Mo₃Co₃Ru (space group No. 160) (at 8 GPa) was studied in GGA-PBEsol, where its volume equals 12.6 Å³/atom.

W3Co2SiC (space group Fd-3m) was studied in r²SCAN, where its volume equals 11.9 Å³/atom.

Na₂BiFeO₄ (space group No. 10) was studied in MACE-MPA-0 (machine-learned potential), where its volume equals 13.3 Å³/atom.

In the lab, Cs2HgSb4S8 (P-1) shows a volume of 30.05 Å³/atom (296 K, diffraction). Within r2SCAN+rVV10, Cs₂HgSb₄S₈ (space group No. 2) is found to have a volume of 30.5 Å³/atom.

Within r²SCAN, Ti4Ga2AlGe5 (space group I-4m2) is found to have a volume of 15.9 Å³/atom.

Within r2SCAN+rVV10, TiSeS (space group No. 10) is found to have a volume of 20.7 Å³/atom.

Within GGA-PBEsol, MgSc₂Rh (space group No. 123) is found to have a volume of 19.5 Å³/atom.

In the lab, Na (Im-3m) shows a volume of 37.98 Å³/atom (78 K, diffraction). body-centered cubic Na was studied in r²SCAN, where its volume equals 37.7 Å³/atom.

ordered Sn₀.₅Ge₀.₅S (space group No. 6) was studied in r2SCAN+rVV10, where its volume equals 23.3 Å³/atom.

Within PET-OMat-S (machine-learned potential), Re₃Si (space group No. 223) is found to have a volume of 14.6 Å³/atom.

Hg₂TiV₂S₆ (space group No. 12) was studied in r2SCAN+rVV10, where its volume equals 22.0 Å³/atom.

Within vdW-DF3-opt2, Au₂WSe (space group No. 166) is found to have a volume of 20.0 Å³/atom.

AlB₂N₃ (space group No. 44) was studied in DFT-LDA, where its volume equals 7.1 Å³/atom.

Within r²SCAN, KZr₂O₂N (space group No. 187) is found to have a volume of 13.4 Å³/atom.

LaZn2GaGe (space group Imm2) was studied in r²SCAN, where its volume equals 19.6 Å³/atom.

Within r²SCAN, ScRh₂PtB (space group No. 123) is found to have a volume of 14.1 Å³/atom.